[PET-MAD, by thermodynamic integration] MgCu2-type Al2Sc: m.p. (universal ML force field) = 1762 K, uMLIP-predicted latent heat of melting = 82.2 kJ/mol, ΔV/V on melting (uMLIP) = 9.0 %; vs expt.: melting point = 1693 K
[DFT (PBEsol)] NaCl-type SrS: isotropically averaged linear thermal expansion coefficient (TEC) at 300 K = 13.33 ppm/K, Grüneisen γ(300 K) = 1.451, isobaric heat capacity at 300 K = 48.10 J/(mol K), S(298.15 K) = 67.90 J/(mol K); vs expt.: linear thermal expansion coefficient = 14 10⁻⁶/K (rock salt, 298 K), heat capacity = 11.64 cal/(mol K) (293 K), standard entropy = 68.2 J/(mol K) (cubic, 298 K)
[DFT (PBEsol)] ordered In0.25Al0.75As [R3m, rhombohedral]: min. optical phonon freq. at Γ (imag. as negative) = 41.11 cm^-1, isotropically averaged linear thermal expansion coefficient (TEC) at 300 K = 4.413 ppm/K, Grüneisen γ(300 K) = 0.575, isobaric heat capacity at 300 K = 45.26 J/(mol K), S(298.15 K) = 60.64 J/(mol K)
[r2SCAN+rVV10, harmonic, at constant volume] CdK2Rb2P2 [R-3m, rhombohedral], element: K: isochoric heat capacity at 298 K from r2SCAN harmonic lattice dynamics = 168.7 J/(mol K)
[DFT (PBEsol)] SnCd3S4 [P4/mmm, tetragonal]: min. optical phonon freq. at Γ (imag. as negative) = 42.80 cm^-1, isotropically averaged linear thermal expansion coefficient (TEC) at 300 K = 18.73 ppm/K, linear thermal expansion coefficient perpendicular to the c axis at 300 K = 20.63 ppm/K, c-axis coefficient of thermal expansion (CTE) at 300 K = 14.94 ppm/K, Grüneisen γ(300 K) = 2.224, isobaric heat capacity at 300 K = 198.96 J/(mol K)
[a learned potential, harmonic, on a structure that the potential relaxed and DFT didn't] Ta3NTe3 [P6_3/m, hexagonal], element: Te: ω_upper/ω_lower of the lowest phonon gap (MLIP, 1 if none) = 1.49, zero-point vibrational energy (ZPVE) from a machine-learning interatomic potential = 30.6 meV/atom, S_vib (298 K, MLIP) = 246.4 J/(mol K), centroid of the Te partial VDOS from a machine-learned force field (MLFF) = 145 cm^-1, one-dimensional root-mean-square displacement of tellurium at 298 K (MLIP) = 0.070 Å
[a learned potential, harmonic, on a structure that the potential relaxed and DFT didn't] ordered Mg0.75Cd0.25S [Pmn2_1, orthorhombic]: ω_upper/ω_lower of the lowest phonon gap (MLIP, 1 if none) = 1.06, zero-point vibrational energy (ZPVE) from a machine-learning interatomic potential = 43.6 meV/atom, S_vib (298 K, MLIP) = 55.0 J/(mol K)
[a learned potential, harmonic, on a structure that the potential relaxed and DFT didn't] HfH [P4_2/mmc, tetragonal], element: H: ω_upper/ω_lower of the lowest phonon gap (MLIP, 1 if none) = 6.07, zero-point vibrational energy (ZPVE) from a machine-learning interatomic potential = 132.3 meV/atom, S_vib (298 K, MLIP) = 42.8 J/(mol K), centroid of the H partial VDOS from a machine-learned force field (MLFF) = 1310 cm^-1, one-dimensional root-mean-square displacement of hydrogen at 298 K (MLIP) = 0.126 Å
[PET-OMAD-S (machine-learned potential)] NbRu2Al [Fm-3m]: min. optical phonon freq. at Γ (imag. as negative) = 204.7 cm^-1, isotropically averaged linear thermal expansion coefficient (TEC) at 300 K = 6.440 ppm/K, Grüneisen γ(300 K) = 1.701, isobaric heat capacity at 300 K = 91.08 J/(mol K), S(298.15 K) = 102.24 J/(mol K)
[PBEsol, harmonic, at constant volume] Ga3Ca5 [I4/mcm, tetragonal]: isochoric heat capacity at T = 298 K from harmonic lattice dynamics (DFT-PBEsol) = 192.8 J/(mol K)
[r2SCAN+U, quasi-harmonic to first order, at constant pressure, with the electrons' part, if any] CrAlNiO4 [P4_122, tetragonal]: heat capacity at constant pressure at 300 K (r2SCAN+U) = 123.9 J/(mol K)
[harmonic phonons (r2SCAN+U, with PBEsol+U's Born charges)] Ra2HfWO6 [I4/mmm]: ω_upper/ω_lower of the lowest-lying phonon gap (r2SCAN+U, 1 if none) = 1.05, zero-point vibrational energy (ZPVE) calculated with r2SCAN+U = 53.1 meV/atom, S_vib (298 K, r2SCAN+U) = 250 J/(mol K), phonon heat capacity at 298 K in the harmonic approximation (r2SCAN+U) = 207 J/(mol K)